| formula | space group | system | method | remark | result | observed |
|---|---|---|---|---|---|---|
| MoCrIr6 | P4/mmm, #123 | - | r2SCAN meta-GGA | - | Re εr at 633 nm wavelength 1.7; imaginary part of the dielectric function at 633 nm 44 | - |
| glassy In17Zn17Ga4.3Sn4.3O57.4 | - | - | r2SCAN+rVV10 | a learned potential made the glass | average Born effective charge of Ga 2.89 e; average Born effective charge of In 3.25 e; average Born effective charge of O -2.10 e; average Born effective charge of Sn 3.96 e; average Born effective charge of Zn 2.16 e | - |
| Rb2Ca2SbBi | P4mm, #99 | +3% [100] uniaxial strain, lateral dimensions fixed | DFT (PBEsol) | - | lowest zone-centre optic mode frequency (negative when imaginary) 38.42 cm-1 | - |
| AgCu3V4O12 | Im-3 | - | r2SCAN meta-GGA | - | logarithmic derivative of the magnetic moment with respect to volume 2.07; incompressibility K 241 GPa | - |
| HgCdO2(100) on BeS(110) | - | - | r2SCAN+rVV10 | - | work of separation (WoS) 0.96 J/m²; shortest interatomic distance across the interface 1.59 Å; interfacial dipole -0.87 eV | - |
| C15H24Cl2FeN24O8 | R3 | 57Fe Mössbauer spectrum | r2SCAN+rVV10 | - | Fe isomer shift δ (vs. α-Fe) 0.36 mm/s; quadrupole splitting (QS) at the Fe site -0.07 mm/s; EFG Vzz (Fe) -0.44 ×10²¹ V/m²; Fe-site field-gradient asymmetry parameter 0.00 | - |
| Pt_Zr substitutional defect at the interface between ZrB2(0001) and GaN(0001) | - | 0.71×10¹⁴ cm⁻² | r2SCAN meta-GGA | carriers limit the shift; an idealized interface; this method failed its lab check on Si and Ge | Schottky barrier height change for electrons relative to the clean interface -0.18 eV | - |
| glassy Ge5Si2Se3 | - | - | r2SCAN+rVV10 | a learned potential made the glass; its conductivities tend to be high | glass-limit thermal conductivity at 300 K from Cahill's formula 0.54 W/mK; high-temperature limit of the Cahill-Pohl minimum thermal conductivity 0.57 W/mK; longitudinal speed of sound 3.99 km/s; transverse sound velocity vt 2.32 km/s | - |
| P-3m1 SnS2(0001) on R-3m LaCuO2(01-12) | - | - | r2SCAN+rVV10 with HSE06 band edges | - | VBO (SnS2 relative to LaCuO2) -0.73 eV; CBO (SnS2 relative to LaCuO2) -2.27 eV | - |
| PdCuSn4 | I4/mcm, #140 | - | r2SCAN meta-GGA | - | L* 88; CIELAB a* 0.00; b* value 0.00; CIELAB chroma C* 1 | - |
| Ca2Rh5AgSi2 | P4/mbm, #127 | - | r2SCAN meta-GGA | - | R at λ = 450 nm 46 %; R at λ = 550 nm 57 %; R at λ = 633 nm 60 %; R at λ = 650 nm 59 % | - |
| SrCaPdPt | Amm2, #38 | - | r2SCAN meta-GGA | - | ρλ figure of merit along the worst transport axis 179 ×10⁻¹⁶ Ω m² | - |
| LaNi2Pt | R-3m, #166 | - | r2SCAN meta-GGA | - | number of 5d electrons per lanthanum atom in filled states 2.2; lanthanum 5d band centre (filled states only, Fermi level at zero) -2.93 eV; number of 4f electrons per lanthanum atom in filled states 0.2; lanthanum 4f band centre (filled states only, Fermi level at zero) -2.06 eV; number of 3d electrons per nickel atom in filled states 8.8; nickel 3d band centre (filled states only, Fermi level at zero) -1.87 eV | - |
| TaNi2B2 | I4/mmm, #139 | - | r2SCAN meta-GGA | - | atomic volume 9.6 Å³ per atom | - |
| Ca8PtN4 | F-43m | - | r2SCAN shifted to the HSE06 gap | - | coefficient of direct absorption for 589 nm light 2.5 per μm; ideal solar cell efficiency for a 0.5 μm thick absorber with direct absorption only 23.1 % | - |
| Cs2Y6N2Te7 | C2/m, #12 | - | r2SCAN+rVV10 | - | abs(CQ) for N 0.854 MHz; maximum nitrogen nuclear quadrupole resonance (NQR) frequency 0.819 MHz | - |
| ordered MgGe0.5Si0.5As2 | I-42m, #121 | - | DFT (PBEsol) | - | lowest zone-centre optic mode frequency (negative when imaginary) 63.50 cm-1 | - |
| SeOF2 | P21/m, #11 | under 2 GPa pressure | HSE06+D3 | - | atomic volume 14.8 Å³ per atom | SeOF2 (Pca21) at ambient pressure: volume 16.44 Å³/atom (diffraction) |
| SrPbMnCl6 | P-31c, #163 | - | r2SCAN+U+rVV10 | - | EFG Vzz (Sr) 2.91 ×10²¹ V/m²; Sr-site field-gradient asymmetry parameter 0.00; abs(CQ) for Sr 21.4 MHz; maximum strontium nuclear quadrupole resonance (NQR) frequency 3.57 MHz; EFG Vzz (Pb) 2.91 ×10²¹ V/m²; Pb-site field-gradient asymmetry parameter 0.00 | - |
| ordered MgSn0.5Ge0.5N2 | Pmn21, #31 | interstitial Al atom (Al_i) | the study of a defect (r2SCAN, against HSE06's band edges, with one trapped carrier's self-interaction removed) | - | defect formation energy at mid-gap under the most favorable growth conditions 4.36 eV; ΔEf of the interstitial (EF at mid-gap, μ of the pure element) 1.45 eV | - |
| KCdSbCl6 | P312, #149 | - | HSE06 hybrid DFT | - | calculated smallest direct gap 4.27 eV; calculated electronic band gap Eg with SOC included 3.97 eV; calculated minimum direct band gap with spin-orbit coupling 3.97 eV | - |
| Ag4SbS4 | Cmcm, #63 | - | r2SCAN meta-GGA | - | ε″ (interband, 3 eV) 5.6; ε″ (interband, 5 eV) 6.9 | - |
| Cs2POF5 | I4mm, #107 | - | r2SCAN meta-GGA | - | crystal density 3.842 g/cm^3; average distance from each atom to its closest neighbor 1.974 Å; length of lattice vector a 6.126 Å; lattice parameter c 9.394 Å; ⟨dNN⟩ (P site, 6-fold coordination) 1.662 Å | - |
| InSbSe4 | P2/m, #10 | - | HSE06+SOC | - | intrinsic Seebeck coefficient along the direction of highest electrical conductivity at 300 K 195 μV K⁻¹; intrinsic Seebeck coefficient along the direction of highest electrical conductivity at 600 K 126 μV K⁻¹; intrinsic Seebeck coefficient along the direction of highest electrical conductivity at 900 K -155 μV K⁻¹; intrinsic thermopower along the second most conductive direction at 300 K -263 μV K⁻¹; intrinsic thermopower along the second most conductive direction at 600 K -190 μV K⁻¹; intrinsic thermopower along the second most conductive direction at 900 K 72 μV K⁻¹ | - |
| K2Ba4Sn7Sb2O24 | P-1, #2 | - | r2SCAN meta-GGA | - | atomic volume 16.1 Å³ per atom | - |
| SrSnS2 | Cm, #8 | - | HSE06 hybrid DFT | - | calculated smallest direct gap 0.84 eV; calculated electronic band gap Eg with SOC included 0.84 eV; calculated minimum direct band gap with spin-orbit coupling 0.84 eV | - |
| Ca2RhPtZn | Imm2 | - | r2SCAN meta-GGA | - | ρλ figure of merit along the worst transport axis 25.5 ×10⁻¹⁶ Ω m² | - |
| BaSi6ON8 | Imm2 | K on Ba's site | DD-RSH-CAM | further charges may be stable | acceptor ionization energy (0/-) 1.52 eV; transition level ε(0/-) measured down from the CBM 5.21 eV | - |
| YBO2Te | Cmc21, #36 | - | r2SCAN meta-GGA | - | formation energy relative to the convex hull 0.0 meV/atom; cohesive energy (E_coh) 6.20 eV/atom; crystal density 4.05 g/cm^3; heat of formation with spin-orbit effects included -2.546 eV/atom | - |
| C13H11NSSe | P-1, #2 | - | r2SCAN+rVV10 shifted to the HSE06 gap | - | direct absorption onset at α = 1 μm⁻¹ 3.05 eV; calculated excess of the optical onset over the energy gap 0.03 eV; direct absorption onset at α = 10 μm⁻¹ 3.12 eV; coefficient of direct absorption for 589 nm light 0.00 per μm; ideal solar cell efficiency for a 0.5 μm thick absorber with direct absorption only 3.9 % | - |
| SrMgIrO6 | P312, #149 | - | r2SCAN meta-GGA | - | plasma frequency ωp 0.70 eV; rms electron group velocity at EF 1.05 ×10⁵ m/s; figure of merit ρ0λ 116 ×10⁻¹⁶ Ω m²; minimum plasma energy ħω_p 0.59 eV; max. plasma freq. 0.75 eV; ρλ product along the best axis 107 ×10⁻¹⁶ Ω m² | - |
| Y6ON5 | C2/m, #12 | - | r2SCAN meta-GGA | - | number of 4d electrons per yttrium atom in filled states 1.5; yttrium 4d band centre (filled states only, Fermi level at zero) -3.69 eV; number of 2p electrons per oxygen atom in filled states 4.9; oxygen 2p band centre (filled states only, Fermi level at zero) -5.71 eV; number of 2p electrons per nitrogen atom in filled states 4.2; nitrogen 2p band centre (filled states only, Fermi level at zero) -3.50 eV | - |